Calculated properties

r²SCAN run on D019 Mn3Sn finished: enthalpy of formation = -0.04 eV per atom
r²SCAN run on γ-tin(II) fluoride (space group P41212) finished: enthalpy of formation = -2.40 eV per atom [experiment: SnF2 (C2/c): formation enthalpy = -648.5 kJ/mol (298.15 K)]
MACE-MPA-0 (machine-learned potential) run on Cs2YbBrCl3 (space group Cmmm) finished: enthalpy of formation = -2.31 eV per atom
HSE run on Ti2NbIr (space group Ama2) finished: enthalpy of formation = -0.62 eV per atom
HSE run on orthorhombic Ca1 O10 P2 V2 (space group Fdd2) finished: enthalpy of formation = -2.66 eV per atom
r²SCAN run on monoclinic In1 Lu2 S3 Sc6 (space group C2/m) finished: enthalpy of formation = -1.12 eV per atom
r²SCAN run on rhombohedral Ba2 O6 Pr1 Sb1 (space group R-3) finished: enthalpy of formation = -2.83 eV per atom
r²SCAN+U+rVV10 run on monoclinic Cl4 Hg1 V2 (space group C2/m) finished: enthalpy of formation = -1.31 eV per atom
r²SCAN run on monoclinic B2 Cu1 Ta2 (space group C2/m) finished: enthalpy of formation = -0.67 eV per atom
r²SCAN run on tetragonal magnesium indium telluride (space group I-4) finished: enthalpy of formation = -0.64 eV per atom
r²SCAN+rVV10 run on monoclinic Cl4 F2 Rb2 Th1 (space group C2/m) finished: enthalpy of formation = -2.95 eV per atom
r²SCAN+D4 run on strontium hexaferrite (SrFe12O19) finished: enthalpy of formation = -1.82 eV per atom
GGA-PBEsol run on NbRu2CN2 (space group Amm2) finished: enthalpy of formation = -0.07 eV per atom
r²SCAN run on monoclinic C5 S1 Sc12 (space group C2/m) finished: enthalpy of formation = -0.70 eV per atom
r²SCAN+U+rVV10 run on triclinic Cr1 F6 O2 Sb1 (space group P-1) finished: enthalpy of formation = -2.17 eV per atom
r²SCAN+U run on tetragonal Cu1 O6 Ra1 Si2 (space group I4/mmm) finished: enthalpy of formation = -2.76 eV per atom
r²SCAN+rVV10 run on monoclinic Au1 Cu1 Se2 (space group C2/m) finished: enthalpy of formation = -0.10 eV per atom
r²SCAN run on monoclinic Cu5 S2 Te2 (space group C2/m) finished: enthalpy of formation = -0.15 eV per atom
r²SCAN+rVV10 run on Ca2GeBr6 (space group P-31m) finished: enthalpy of formation = -1.71 eV per atom
r²SCAN+rVV10 run on Mn3GeS7 (space group P1) finished: enthalpy of formation = -0.64 eV per atom
r²SCAN+rVV10 run on BaGaSb (space group P3m1) finished: enthalpy of formation = -0.84 eV per atom
r²SCAN+D4 run on hexagonal Bi2Ge2Te5 finished: enthalpy of formation = -0.15 eV per atom [experiment: formation enthalpy = -210 kJ/mol (powder, 298 K, EMF of concentration cells)]
r²SCAN run on tetragonal Ba5 Mg1 Zn4 (space group P4/mmm) finished: enthalpy of formation = -0.14 eV per atom
MACE-MPA-0 (machine-learned potential) run on monoclinic Co4 Cu1 Pt3 (space group Cm) finished: enthalpy of formation = -0.02 eV per atom
MS2 run on alpha-iron tetraphosphide finished: enthalpy of formation = -0.42 eV per atom
r²SCAN+rVV10 run on monoclinic C2H7N3S (space group P21/c) finished: enthalpy of formation = -0.13 eV per atom
r²SCAN+rVV10 run on monoclinic O16 Pb1 Sn7 (space group P2) finished: enthalpy of formation = -1.82 eV per atom
r²SCAN run on Er2Sn2O7 (space group Fd-3m) finished: enthalpy of formation = -2.86 eV per atom
r²SCAN+rVV10 run on orthorhombic Cu1 Pu1 Se3 Tl1 (space group Cmcm) finished: enthalpy of formation = -1.04 eV per atom
r²SCAN+U run on Sr0.75Ca0.25V3O7 (space group Pnma), randomly mixed alloy finished: enthalpy of formation = -2.71 eV per atom
SCAN+rVV10 run on tetragonal Ag1 Al1 La1 Y1 (space group P4mm) finished: enthalpy of formation = -0.41 eV per atom
DFT-LDA run on Sr2Nb2O7 (space group Cmc21) (remark: doubtful: it includes the strain energy of another functional's geometry) finished: enthalpy of formation = -3.22 eV per atom